DFT results

Formula & Space group & System & Method & Result & measured \\
\hline
Ba4Mn2Fe2O9 & C2 & - & DFT (r2SCAN) & ρ 5.83 g/cm^3; cohesive energy per atom 5.25 eV atom⁻¹ & - \\
Lu3GaO6 & Cmc21 & gap: HSE06, wavelength: 589, thickness: 500 & DFT (r2SCAN) & calculated Kane energy parameter of the lowest vertical band-to-band transition 0.52 eV & - \\
Al2PbAs2S & P63mc & - & DFT (r2SCAN) & heat of formation -0.61 eV atom⁻¹ & - \\
NaCl-type strontium oxide & - & +1.5% biaxial strain parallel to (001) & rigid-ion Morse (force field) & atomic volume 17.5 A^3/atom & unstrained SrO (Fm-3m): volume = 14.99 Å³/atom (diffraction) \\
tetragonal cadmium diarsenide (CdAs2) & I4122, no. 98 & -0.8% biaxial strain parallel to (001) & DFT-PBEsol & perpendicular strain ε⊥ along the (001) normal 0.666 % & - \\
triclinic RbAgCrO4 & P1, no. 1 & - & DFT (r2SCAN) & ρ 4.24 g/cm^3; formation energy ΔEcp relative to the most competing phases 26 meV atom⁻¹; cohesive energy per atom 4.27 eV atom⁻¹ & - \\
cubic potassium hexahydridoplatinate (K2PtH6) & Fm-3m, no. 225 & - & DFT (r2SCAN) & atomic volume 14.8 A^3/atom & - \\
D022 HfGa3 & I4/mmm & - & DFT (r2SCAN) & heat of formation -0.41 eV atom⁻¹ & formation enthalpy = -169 kJ/mol (by direct synthesis calorimetry) \\
PdMoF5 & Amm2 & - & r²SCAN+U & maximum local moment m_max 1.67 μB; μ0M 0.00 T; ferromagnetic stabilization energy relative to the lowest competing magnetic order -94 meV per magnetic atom & - \\
thiospinel CoRh2S4 & Fd-3m, no. 227 & double counting: following, kelvin: 600 & PBEsol+DMFT at 600 K, paramagnetic & calculated energy gap of the paramagnetic state from dynamical mean-field theory 0.7 eV; maximum persistent local moment μ_loc (one Cartesian component, paramagnetic DMFT) 2.7 μB; maximum instantaneous local moment along a single axis (DMFT) 2.79 μB & - \\
L12 Pt3Zn & - & neutral Zn vacancy defect (Vac(Zn)), Zn-rich regime & DFT (r2SCAN) & formation energy E_f 2.12 eV & - \\
monoclinic BaSb2O4 & P21/m, no. 11 & - & DFT (r2SCAN) & atomic volume 21.4 A^3/atom & - \\
SeIBr & Cm & gap: HSE06, wavelength: 589, thickness: 500 & r²SCAN with independent particles and HSE06's gap & electronic contribution to the relative permittivity at the independent-particle level 8.89 & - \\
tetragonal Rb2SrSb2O7 & I4/mmm, no. 139 & - & DFT (r2SCAN) & atomic volume 14.9 A^3/atom & - \\
tetragonal NbZnAl2 & P4/mmm, no. 123 & - & DFT (r2SCAN) & ω_log 21.8 meV; λL (clean limit, r2SCAN) 41 nm; intrinsic coherence length ξ0 from r²SCAN 1331 nm; r2SCAN product λ⟨ω²⟩ of EPC constant and mean square phonon frequency 259 meV² & - \\
double perovskite LiBa2ReO6 & - & - & DFT (r2SCAN) & ρ 6.99 g/cm^3; formation energy ΔEcp relative to the most competing phases -90 meV atom⁻¹; cohesive energy per atom 5.62 eV atom⁻¹ & - \\